Calculated properties

CuAuBi in P-3m1 / r²SCAN+rVV10 / DOS at E$_F$ with SOC: 0.34 per eV per atom
orthorhombic CuO$_3$Si in Pmma, No. 51, +1% biaxial strain parallel to (001), zero out-of-plane strain / SevenNet-0+D3(BJ) (machine-learned potential) (remark: not the ground state; without LO-TO splitting) / maximum zone-center phonon frequency (no LO-TO splitting): 898 cm^-1
monoclinic C$_{11}$H$_{14}$Cl$_2$O in P2$_1$, No. 4 / r²SCAN+rVV10 / energy spacing of the two uppermost valence bands: 0.00 eV
ScAg on InGaAs2(110) / r²SCAN with HSE06 band edges (remark: this method failed its lab check) / n-type SBH: -0.15 eV / p-type SBH: 0.67 eV
rhombohedral CdF$_8$Rb$_3$Tl$_3$ in R$\bar{3}$m, No. 166 / r²SCAN shifted to the HSE06 gap / n(E ⊥ c) at 589 nm: 1.68 / n (E ∥ c, λ = 589 nm): 1.67
monoclinic Br$_6$Pb$_2$V in C2/m, No. 12, same cell size and shape as VPb$_2$I$_6$ / LDA+U / magnetic moment per atom: 0.33 Bohr magnetons per atom
trigonal CHf$_2$N$_4$ in P$\bar{3}$m1, No. 164 / PET-MAD-S 1.6 (machine-learned potential) / softest optical mode frequency at q = 0 (negative if unstable): 114.5 cm^-1
trigonal CaO$_8$P$_2$Pd in P$\bar{3}$, No. 147 / r²SCAN shifted to the HSE06 gap / n(E ⊥ c) at 589 nm: 2.24 / n (E ∥ c, λ = 589 nm): 2.43
cubic Bi$_{12}$CaNi$_4$ in Im$\bar{3}$, No. 204 / r²SCAN+rVV10 / DOS at E$_F$ with SOC: 0.56 per eV per atom
D019 AlTi$_3$, biaxial ε$_∥$ = -1.2%, (10$\bar{1}$0) plane / r²SCAN+D3(BJ)-ATM / cell volume per atom: 16.1 A^3/atom; vs lab value: unstrained AlTi3 (P63/mmc): volume 16.72 Å³/atom (300 K, diffraction)
cubic AgF$_6$Rb$_2$Rh in Fm$\bar{3}$m, No. 225 / HSE06 / calculated smallest direct gap: 3.85 eV / calculated SOC-corrected band gap: 3.65 eV / calculated direct gap E$_g$,dir with spin-orbit coupling included: 3.73 eV
orthorhombic CuMg$_2$Si in Amm2, No. 38 / r2SCAN / mean Bader basin volume V$_{Bader}$ of Mg: 6.5 Å³ / mean Bader basin volume V$_{Bader}$ of Cu: 25.4 Å³ / mean Bader basin volume V$_{Bader}$ of Si: 28.9 Å³
triclinic F$_6$KW in P$\bar{1}$, No. 2 / r²SCAN+U / magnitude of the spin contribution to the tungsten magnetic moment in the presence of SOC: 0.43 μ_B / total spin mag. moment incl. SO coupling: 0.96 μB per formula unit
cubic AgInLaY in F$\bar{4}$3m, No. 216 / r2SCAN / cell volume per atom: 27.8 A^3/atom
CsCrAs2S7 in C2 / HISS (remark: not the ground state) / maximum spin magnetic moment on a single atom: 2.978 μ_B
orthorhombic AlCaNO in Pmc2$_1$, No. 26 / r2SCAN / softest optical mode frequency at q = 0 (negative if unstable): 131.3 cm^-1 / direction-averaged optical dielectric constant: 3.927 / long-wavelength refractive index n$_∞$ averaged over polarisation directions: 1.982
tetragonal TlSe in I4/mcm / r²SCAN and r²SCAN+rVV10 / electronic part of the relative permittivity (ε$_{el}$): 10.7 / ionic contribution to the dielectric constant: 23.6 / refractive index: 3.27 / Δn: 0.318 / reflectance R (hν < E$_g$): 0.283 / electronic part of the polarisability (α$_{el}$): 10.3 Å³ per formula unit; vs lab value: electronic permittivity 12
Sc5GeTe5 in C2/m / r²SCAN+rVV10 / magnetic moment per atom: 0.00 Bohr magnetons per atom
tetragonal CuSb$_3$Ti$_2$ in P$\bar{4}$m2, No. 115 / r2SCAN / free-carrier plasma energy without interband screening: 3.57 eV / smallest principal value of unscreened ħω_p: 1.75 eV / position of the lowest plasmon resonance: 17.17 eV / α$_s$ (opaque sample): 47 % / VLT (10 nm film): 22 % / spectral width of the hyperbolic regime: 0.00 eV
hexagonal Fe$_5$Th in P6/mmm, No. 191, (30$\bar{3}$1) facet / r2SCAN / surface energy per unit area: 2.02 J m-2
monoclinic Rb$_3$S$_6$Sn$_2$U in C2/m, No. 12 / r²SCAN+rVV10 / energy separation to the next valence band of the same spin: 0.12 eV
monoclinic Au$_2$Pd$_6$Re in C2/m, No. 12, biaxial ε$_∥$ = +0.5%, (010) plane / PBEsol / cell volume per atom: 15.0 A^3/atom
triclinic Br$_6$INa$_2$Pd in P1, No. 1 / HSE06 / calculated band-gap energy: 1.31 eV
orthorhombic Ca$_2$S$_3$Sr in Immm, No. 71, calculated at 300 K / r2SCAN / cubic anharmonic force as a percentage of the harmonic force at classical thermal displacements: 17 / Γ$_{4ph}$ as a percentage of Γ$_{total}$ for heat-carrying phonons: 11 / percentage of lattice thermal conductivity from wave-like tunnelling: 2
Sr5Pd2Sn in I4/mcm / r2SCAN / net magnetization: 0.015 T / spin polarisation P(E$_F$): 15 %
RbAgO in I4/mmm / r2SCAN / Fröhlich polaron constant α of conduction electrons: 2.45 / electron polaron binding energy E$_p$: 62 meV / polaronic electron mass: 1.0 m0 / average energy of the polar longitudinal-optic modes: 25 meV
trigonal Hf$_2$LaN$_3$ in P$\bar{3}$m1, No. 164 / r2SCAN / plasma energy ħω_p: 4.59 eV / RMS Fermi velocity: 6.88 ×10⁵ m/s / interconnect figure of merit ρλ: 17.2 ×10⁻¹⁶ Ω m² / plasma frequency along the direction where it is lowest: 4.24 eV / largest principal value of ω$_p$: 4.76 eV / ρ × λ (best axis): 16.3 ×10⁻¹⁶ Ω m²
orthorhombic Ru$_3$Ti in Imm2, No. 44, same cell size and shape as CrRu$_3$ / r2SCAN / nearest-neighbor distance averaged over all atoms: 2.584 Å / average of the 12 shortest interatomic distances from the Ti site: 2.646 Å
TlTbIn2Cl6 in R3 / r²SCAN+rVV10 / formation energy per atom: -1.70 eV/atom
rhombohedral KO$_2$Tl in R$\bar{3}$m, No. 166, oxygen self-interstitial, growth conditions giving the lowest defect formation energy / r²SCAN with HSE06 band edges / E$_f$(q = +1, E$_F$ = E$_{VBM}$): 1.50 eV / E$_f$(q = 0, E$_F$ = E$_{VBM}$): 2.50 eV
monoclinic Bi$_2$MnSe$_4$ in C2/m, No. 12 / Boltzmann equation in r²SCAN+rVV10 (remark: without scattering by spins) / κ$_L$ anisotropy (max/min) at 300 K from the r²SCAN phonon BTE: 2.68 / lattice thermal conductivity along the least conductive direction at 300 K (BTE, r2SCAN): 0.58 W/m·K / average κ$_{lat}$ (r2SCAN+vdW, 300 K): 1.04 W/m·K
trigonal AlAs$_2$B$_3$P$_2$ in P3m1, No. 156 / SevenNet-l3i5 (machine-learned potential) (remark: doubtful: it relaxed to a cell whose proportions differ from the given one's by over 8%) / softest optical mode frequency at q = 0 (negative if unstable): 61.74 cm^-1